Simulation summary

AlBSb2 (R3m) | SCAN (remark: doubtful: it includes the strain energy of another functional's geometry) | heat of formation: 0.29 eV per atom
In16Nb15TcO48 (R3), no spin | r2SCAN+rVV10 | heat of formation: -2.26 eV per atom
YMg5Rh6 (Cmmm) | r²SCAN | heat of formation: -0.55 eV per atom
Y4Ni6Al23 (C2/m) | r²SCAN | heat of formation: -0.54 eV per atom; vs measured: formation enthalpy = -1670 kJ/mol (high-temperature direct synthesis calorimetry)
Ti2InAl3 (Cmmm) | MS-B86bl (remark: doubtful: it includes the strain energy of another functional's geometry) | heat of formation: -0.33 eV per atom
FrMnBr2Cl (Cmcm) | r²SCAN (remark: not the ground state) | heat of formation: -1.79 eV per atom
Mn2NiAl (I-4m2) | r²SCAN | heat of formation: -0.32 eV per atom
La3CuO5 (P6_3/mmc) | r²SCAN | heat of formation: -2.86 eV per atom
Sr2PdAg3In4 (P-4m2) | r²SCAN | heat of formation: -0.41 eV per atom
Ag2ZnGa (Fm-3m) | r²SCAN | heat of formation: 0.04 eV per atom
Zn2PtO4 (Cmmm) | HSE (remark: doubtful: it includes the strain energy of another functional's geometry) | heat of formation: -1.06 eV per atom
Ti6MoCo (I4/mmm) | r²SCAN | heat of formation: -0.07 eV per atom
Na2CuHgCl6 (P1) | r2SCAN+U+rVV10 | heat of formation: -1.25 eV per atom
NaCl-type rubidium bromide | r²SCAN | heat of formation: -1.99 eV per atom; vs measured: formation enthalpy = -93.5 kcal/mol, or -2.03 eV/atom (298 K)
GaB4As3PSb (P1) | HSE | heat of formation: -0.07 eV per atom
Ba2GdInTe5 (Cmc21) | AM05 | heat of formation: -1.30 eV per atom
NbV3Te8 (R-3m) | HSE06+D3(BJ) (remark: doubtful: it includes the strain energy of another functional's geometry) | heat of formation: -0.48 eV per atom
Ti2SSe3 (P-3m1) | r²SCAN (remark: doubtful: it includes the strain energy of another functional's geometry) | heat of formation: -1.35 eV per atom
W4Ni3 (P6/mmm) | HSE | heat of formation: 0.25 eV per atom
CdSiN2 (Pna2_1) | HSEsol | heat of formation: -0.72 eV per atom
Y3CoO6 (Cmc2_1) | r²SCAN | heat of formation: -3.20 eV per atom
Hg2I4BrCl (P1) | PET-MAD-S 1.6+D3(BJ) (machine-learned potential) | heat of formation: -0.59 eV per atom
klockmannite copper(II) selenide (P6_3/mmc) | SCAN | heat of formation: -0.15 eV per atom; vs measured: formation enthalpy = -39.6 kJ/mol (at 298 K, by calorimetry)
Pd4Te (P-42_1c) | GGA-PBEsol | heat of formation: -0.18 eV per atom